First-principles data

Compound	Space group	System	Method	Remark	Result	experiment
amorphous Ge–As–Sb–Te (10 at.% Ge, 15 at.% As, 10 at.% Sb and 65 at.% Te)	-	-	a learned potential	-	mass density 5.547 g/cc; atomic number density 29.402 atoms/nm³; mean coordination number 2.734	-
V4SeS7	P3m1	-	HSE06+D3(BJ)	-	largest atomic spin magnetic moment 1.222 μB	-
CeFeCl6	C2/m	-	r2SCAN+U+rVV10	-	hole effective mass along a direction 3° from [101] 46 mₑ	-
CuMn2S4	Fd-3m	-	r2SCAN meta-GGA	-	D(EF) 0.37 per eV per atom	-
ScTi4Co5	P4/mmm	-	r2SCAN+SOC	-	spin magnetization μ₀M 0.32 T	-
NbVWRu	F-43m	-	r2SCAN meta-GGA	metallic, and in good metals electrons carry most of the heat	ratio of bulk to shear moduli (K/G) 2.20; P-wave velocity VP 5.88 km/s; vt 3.13 km/s; average elastic wave velocity vm 3.50 km/s; θ_Debye 421 K; minimum phonon thermal conductivity 1.1 W/m·K	-
LaNiZnGa2	Imm2	-	r2SCAN meta-GGA	-	interband ε2 at 0.5 eV 66; interband ε2 at 0.75 eV 47; interband ε2 at 1 eV 34; interband ε2 at 1.25 eV 26; interband ε2 at 1.5 eV 20; interband ε2 at 2 eV 15	-
scandium sesquioxide	R-3c	-	r2SCAN meta-GGA	-	bandgap pressure coefficient αP 15.3 meV/GPa; calculated band-gap deformation potential dE_g/d ln V -2.86 eV; calculated derivative of the smallest direct gap with respect to ln V -3.34 eV; incompressibility K 187 GPa	Sc2O3 (Ia-3): bulk modulus 154 GPa
Rb2In2As2O	C2/m	-	r2SCAN+rVV10	-	conduction-band effective mass along b 0.16 mₑ; effective mass of electrons at an angle of 10° to the normal of the (100) plane 0.17 mₑ; me* at 10° from c 0.21 mₑ	-
Na3IrB	P4/nmm	-	r2SCAN meta-GGA	-	shear modulus μ 17 GPa; modulus of elasticity in tension 40 GPa	-
La5Sn2OSe	P4/mmm	-	r2SCAN+rVV10	-	total spin moment M_spin with spin–orbit coupling (SOC) 0.86 μB per formula unit	-
Ca2V2O7	C2/m	Si on V's site	HSE06 hybrid DFT	-	(0/-1) defect level above the top of the valence band 1.54 eV; (0/-1) defect level below the bottom of the conduction band 3.24 eV	-
CoSO4	P3121	-	HSE06 hybrid DFT	-	max abs(m) in Co atomic spheres 2.56 μB	CoSO4 (β, Pnma): ordered moment 3.84 μB (for Co, 4.2 K, neutron diffraction)
KGaC2O6	R-3	-	MN15	-	calculated direct band gap 8.999 eV; median optical excitation energy 17.38 eV	-
manganese thiochromite	C2/m	-	r2SCAN meta-GGA	-	root-mean-square displacement of sulfur atoms along a at 298 K 0.081 Å; root-mean-square displacement of sulfur atoms along b at 298 K 0.078 Å; rms displacement of S along c at 298 K 0.077 Å	-
TbNiSn	Pnma	-	r2SCAN meta-GGA	-	average Bader charge of Tb 1.51 e; average Bader charge of Ni -0.82 e; average Bader charge of Sn -0.68 e	-
C15 ScAl2	Fd-3m	-	r2SCAN meta-GGA	-	cell volume per atom 18.0 A^3/atom	-
FeRu	P4/mmm	-	r2SCAN meta-GGA	-	largest on-site spin moment (sphere-integrated) 3.18 μB	-
PtCrTiO6	P4_2nm	-	r2SCAN meta-GGA	-	D(EF) 0.031 per eV per atom	-
Y4Al2O9	P21/c	at 300 K	r2SCAN meta-GGA	-	cutoff frequency for 50% of the phonon heat transport in 100 nm grains 64 cm⁻¹; cutoff frequency for 90% of the phonon heat transport in 100 nm grains 203 cm⁻¹	-
yttrium hypocarbide	Cmcm	-	r2SCAN meta-GGA	-	ωp 1.83 eV; √⟨v_F²⟩ 2.71 ×10⁵ m/s; resistivity–mean free path product (ρλ) 42.0 ×10⁻¹⁶ Ω m²; lowest plasma frequency ωp 1.38 eV; highest plasma frequency ωp in any direction 2.03 eV; product of bulk resistivity and mean free path (ρ0λ) along the optimal axis 34.1 ×10⁻¹⁶ Ω m²	-
YAgSe2	P-421m	-	r2SCAN meta-GGA	-	most intense Raman peak 160 cm⁻¹; area % of the strongest Raman peak 21; Raman scattering efficiency of the most intense mode 480 ×10⁻⁹ per cm per sr; spectrally integrated Raman efficiency (all bands) 2300 ×10⁻⁹ per cm per sr; average electronic permittivity εel 7.84	-
Mg3Au4Ge	R-3m	-	r2SCAN meta-GGA	-	interband ε2 at 0.5 eV 87; interband ε2 at 0.75 eV 69; interband ε2 at 1 eV 41; interband ε2 at 1.25 eV 39; interband ε2 at 1.5 eV 45; interband ε2 at 2 eV 29	-
Co2Ir	C2/m	-	r2SCAN meta-GGA	-	Co-site μ_spin magnitude (incl. SOC) 2.06 μB; Ir-site μ_spin magnitude (incl. SOC) 0.57 μB; total spin moment M_spin with spin–orbit coupling (SOC) 4.45 μB per formula unit	-
TiCu4	I4/m	-	r2SCAN meta-GGA	-	enthalpy of formation -0.08 eV atom⁻¹	TiCu4 (Pnma): formation enthalpy -27.65 kJ/mol (calorimetry)
pyrite-type MnSe2	Pa-3	-	r2SCAN meta-GGA	-	calculated min. direct gap 1.02 eV	-
CrPt8Ga2	C2/m	-	r2SCAN meta-GGA	-	Cr 3d PDOS per atom integrated over occupied states 4.9; Cr 3d-band center vs. EF (occupied states) -1.95 eV; Pt 5d PDOS per atom integrated over occupied states 9.0; Pt 5d-band center vs. EF (occupied states) -3.43 eV; Ga 4s PDOS per atom integrated over occupied states 1.1; Ga 4s-band center vs. EF (occupied states) -7.83 eV	-
SrCaGa2Sn2	P6_3/mmc	-	r2SCAN meta-GGA	-	real part ε1 of the complex permittivity for 633 nm light 16; ε2 at 633 nm 33	-
Na2Sc2MoO6	C2/m	-	r2SCAN+U	-	cell volume per atom 12.7 A^3/atom	-
BaCaTe2	R-3m	300 K	r2SCAN+rVV10	-	upper cut-off frequency enclosing 50% of the integrated spectral thermal conductivity κ(ω) 48 cm⁻¹; upper cut-off frequency enclosing 90% of the integrated spectral thermal conductivity κ(ω) 90 cm⁻¹	-
Ti2CoVSi2	R3m	-	PBEsol+SOC	-	DOS within ~0.2 eV of EF 0.570 states/eV per atom; largest atomic spin magnetic moment 1.203 μB; largest magnitude of the atomic orbital moment μL 0.010 μB	-
HgPoI	C2/m	-	r2SCAN+rVV10	-	cell volume per atom 38.4 A^3/atom	-